rhombohedral Zn₇Cu₂Y₃ [R3̄m]
functional: r2SCAN meta-GGA
volume: 17 Å³/atom

orthorhombic Li₂Si₃O₇ [Pbcm]
functional: r2SCAN meta-GGA
volume: 12 Å³/atom
measured: volume = 11.95 Å³/atom (298 K, diffraction)

rhombohedral ordered Sr₀.₅Ca₀.₅F₂ [R3̄m]
functional: r2SCAN meta-GGA
volume: 15 Å³/atom

cristobalite-type BAsO₄
functional: r²SCAN+rVV10
volume: 11 Å³/atom
measured: volume = 11.26 Å³/atom (diffraction)

orthorhombic Cs₂SiP₂ [Ibam]
functional: r2SCAN meta-GGA
volume: 33 Å³/atom
measured: volume = 32.66 Å³/atom (diffraction)

BaAgSn2Se6 [C2/c]
functional: r²SCAN+rVV10
volume: 29 Å³/atom

triclinic Ca₅Ge₃O₁₁ [P1̄]
functional: r2SCAN meta-GGA
volume: 14 Å³/atom
measured: volume = 13.60 Å³/atom (diffraction)

La2Sc4In3Ga3 [I4/mmm]
functional: HSE06 hybrid DFT
volume: 23 Å³/atom

orthorhombic GaPtLa [Pnma]
functional: r2SCAN meta-GGA
volume: 22 Å³/atom

NaCa3PtO6 [R-3c]
functional: r2SCAN meta-GGA
volume: 12 Å³/atom

tetragonal Pd₂Co₂Fe₇Mn₃ [P4mm]
functional: SevenNet-l3i5 (machine-learned potential)
volume: 12 Å³/atom

rhombohedral ordered Hg₀.₂₅Zn₀.₇₅S₀.₂₅Te₀.₇₅ [R3m]
functional: DFT-LDA
volume: 26 Å³/atom

rhombohedral ordered In₀.₄Al₀.₆N [R3m], at 5 gigapascals
functional: DFT (PBEsol)
volume: 12 Å³/atom

monoclinic IrMg₃H₅ [C2]
functional: r2SCAN meta-GGA
volume: 11 Å³/atom

NbS2 [R-3m]
functional: r²SCAN+D3(BJ)
volume: 20 Å³/atom

Zr2CoN [Cmcm]
functional: r2SCAN meta-GGA
volume: 14 Å³/atom

TiMnRhGe [F-43m]
functional: DFT-LDA
volume: 13 Å³/atom

hexagonal ZrTiCGe [P6̄m2]
functional: r²SCAN+SOC
volume: 15 Å³/atom

trigonal Mg₂BaP₂ [P3̄m1]
functional: r²SCAN+rVV10
volume: 25 Å³/atom

tetragonal Zn₂PdY₃ [P4/mmm]
functional: r²SCAN+SOC
volume: 22 Å³/atom

monoclinic Np₂BaF₈ [C2/m]
functional: r2SCAN meta-GGA
volume: 16 Å³/atom

monoclinic TiZrN [C2/m]
functional: r²SCAN+rVV10
volume: 14 Å³/atom

monoclinic InNa₂AsTe₄ [P2/m]
functional: r²SCAN+rVV10
volume: 29 Å³/atom

monoclinic C₂H₆TeI₂ [C2/c]
functional: r²SCAN+rVV10
volume: 18 Å³/atom
measured: volume = 18.22 Å³/atom (120 K, diffraction)